crystal  symmetry  system  method  remark  result  experiment
orthorhombic Cr₂B  -  -  r2SCAN meta-GGA  -  intraband plasma frequency 1.62 eV; rms electron group velocity at EF 1.52 ×10⁵ m/s; interconnect figure of merit ρλ 31.2 ×10⁻¹⁶ Ω m²; ħω_p,min 1.40 eV; maximum plasma energy ħω_p 1.85 eV; resistivity × MFP along the best axis 24.9 ×10⁻¹⁶ Ω m²  -
Ca₂ZrSe₄  Pbam  temperature: 300 K  r²SCAN+rVV10  -  cubic anharmonic force as a percentage of the harmonic force at classical thermal displacements 20; percentage contribution of four-phonon processes to the scattering of heat-carrying phonons 18; percentage contribution of tunneling to thermal conductivity 20  -
KNOF2  Pnma  -  HSE06 hybrid DFT  -  calculated band-gap energy 5.11 eV  -
CsNa₂Cl₃  Immm  -  r²SCAN+rVV10 shifted to the HSE06 gap  -  direct absorption onset at α = 1 μm⁻¹ 6.29 eV; calculated absorption onset energy minus bandgap 0.13 eV; direct absorption onset at α = 10 μm⁻¹ 7.03 eV; absorption coefficient at 589 nm from direct transitions 0.00 per μm; theoretical maximum power conversion efficiency of a 0.5 μm thick solar cell from direct absorption 0.0 %  -
Fe₂Pd₈Ni  C2/m  -  MACE-MPA-0 (machine-learned potential)  -  Hill-averaged shear modulus GH 59.87 GPa; Young's modulus (Voigt–Reuss–Hill average) 160.0 GPa; Poisson's ratio (Hill) 0.336; longitudinal sound speed in the polycrystalline material 4.788 km s⁻¹; polycrystalline shear wave velocity 2.380 km s⁻¹; Debye temperature ΘD from the average sound velocity 325.4 K  -
BaSi(PO₄)₂  C2/m  temperature: 300 K  r2SCAN meta-GGA  -  phonon frequency at which cumulative κ_lat reaches 50% of the total 124 cm-1; phonon frequency at which cumulative κ_lat reaches 90% of the total 444 cm-1  -
TaAuZn₂  P4mm  -  r2SCAN meta-GGA  -  ħω_p (intraband, unscreened) 5.61 eV; minimum Drude plasma frequency over polarization directions 4.54 eV; first (lowest) plasmon energy 14.57 eV; fraction of incident sunlight absorbed by an opaque specimen 41 %; VLT (10 nm film) 21 %; spectral extent of optical hyperbolicity 0.04 eV  -
BaCa₃Zn  P2₁/m  -  r2SCAN meta-GGA  -  calculated band-gap energy 0.00 eV  -
Na₄Sc₃AlS₈  R3̄m  -  r2SCAN meta-GGA  -  effective mass of electrons in the (001) plane 0.37 mₑ; electron effective mass me* along the c direction 7.3 mₑ  -
Na₅BiSe₄  Immm  -  r²SCAN+rVV10  -  ΔE_hull 67 meV atom⁻¹; E_coh 2.93 eV per atom; crystal density 3.88 g cm⁻³; SOC-corrected formation energy -0.998 eV per atom  -
CuAl on Ge(110)  -  -  r²SCAN with HSE06 band edges  this method failed its lab check  n-SBH 0.57 eV; p-SBH 0.08 eV  -
NiAs-type NiPo  -  -  PBEsol+SOC  -  critical temperature Tc (Coulomb pseudopotential μ* = 0.10) 0.73 K; critical temperature Tc (Coulomb pseudopotential μ* = 0.16) 0.13 K  -
CsCuZrS₃  Cmcm  -  r²SCAN-L  -  E_form -1.45 eV per atom  -
CrB-type PrNi  -  -  revTPSS  -  E_form -0.20 eV per atom  formation enthalpy -56.2 kJ/mol (by direct synthesis calorimetry)
FeN₂  Pnnm  -  r2SCAN meta-GGA  -  volume dependence of the magnetic moment, ∂ln m/∂ln V 2.27; bulk modulus (K) 212 GPa  bulk modulus 344 GPa (powder X-ray diffraction in a diamond anvil cell)
Cs₂K₂Cu₃Ag  Pmm2  -  BEEF-vdW  -  average DOS within approximately ±0.4 eV of the Fermi level 0.365 states/eV per atom; enthalpy of mixing ΔH_mix from the Pmm2 end members Cs₄Cu₃Ag and K₄Cu₃Ag 12.81 meV atom⁻¹  -